Calculated properties

Cu2LaGeN (Cmcm) by r²SCAN => ρλ figure of merit along the worst transport axis 20.5 ×10⁻¹⁶ Ω m²
MnSi (Pm-3m) by r²SCAN => theoretical density 6.514 g/cm³, mean nearest-neighbour (NN) spacing 2.396 Å, unit cell dimension a 2.766 Å, mean distance between the manganese site and the 8 closest atoms 2.396 Å [measured: MnSi (P213): density 5.9 g/cm³ (288 K)]
GaPt6Zr (P4/mmm) by r²SCAN => density of states at the Fermi level with spin-orbit coupling 0.50 per eV per atom
ZnPdNiZr (F-43m) by r²SCAN => ε_2 at 0.5 eV excluding the intraband (Drude) term 93, ε_2 at 0.75 eV excluding the intraband (Drude) term 67, ε_2 at 1 eV excluding the intraband (Drude) term 18, ε_2 at 1.25 eV excluding the intraband (Drude) term 8.5, ε_2 at 1.5 eV excluding the intraband (Drude) term 6.8, ε_2 at 2 eV excluding the intraband (Drude) term 12
In3Pd2Ba (Cmcm) by r²SCAN => shear modulus 24 GPa, E 65 GPa
C6H6Cl2CuN4 (P-1) by r²SCAN+rVV10 => μ_0M 0.052 T
Sn2Co3S2 (R-3m) by r²SCAN => cobalt site moment 0.44 μ_B [measured: ordered moment 0.32 μB (rhombohedral shandite-type, kagome Co layers, single crystal, for Co, 2 K, bulk magnetization)]
Zn2MgSr6 (Immm) by r²SCAN => g(E_F) 0.83 per eV per atom